When tetragonal LiTiO2 (lithium titanium oxide) [I41/amd, #141] is calculated with r²SCAN, from the Fermi surface, the average plasma frequency is 2.72 eV. We ran r²SCAN on monoclinic Ag2V2O7 (silver vanadium oxide) [C2/m, #12] and found that its E_hull is 59 meV/atom, its cohesive energy per atom is 4.81 eV per atom and its crystallographic density D_x is 4.41 g/cm3. We ran r²SCAN+U on monoclinic BiFe2GaO6 (bismuth iron gallium oxide) [C2/c, #15] and found that its ΔE to next VB (same spin) is 0.18 eV. In experiments on Ca3Ga3Si2TaO14 (P321), the volume is 12.35 Å³/atom (diffraction). When Ca3Ga3Si2TaO14 [P321] is calculated with HSE, the V/N is 12.4 Å³ per atom. We ran GAM on monoclinic ordered In1.5Ga0.5NAs [Cm, #8] (+1% biaxial strain parallel to (010), zero out-of-plane strain) (remark: without LO-TO splitting) and found that its top zone-centre optical mode is 451 cm^-1. We ran r²SCAN+rVV10 on hexagonal Hf5Ge3(10-10) on top of rhombohedral Ti2O3(01-12) and found that its work of separation per unit area is 2.68 J/m2, its shortest interatomic distance across the interface is 2.05 angstrom and its contact potential difference (CPD) is 0.93 eV. When monoclinic Bi3InSe6 (bismuth indium selenide) [P21/m, #11] is calculated with r²SCAN+rVV10, the crystallographic density D_x is 7.10 g/cm3, the signed distance to the hull of all other phases (positive above) is 17 meV/atom and the cohesive energy per atom is 3.13 eV per atom. We ran r²SCAN on orthorhombic Rb2LiVO4 (rubidium lithium vanadium oxide) [Cmc21, #36] (temp. 300 K) and found that its frequency at which the normalised accumulated lattice thermal conductivity for 100 nm crystallites reaches 50% is 46 cm^-1.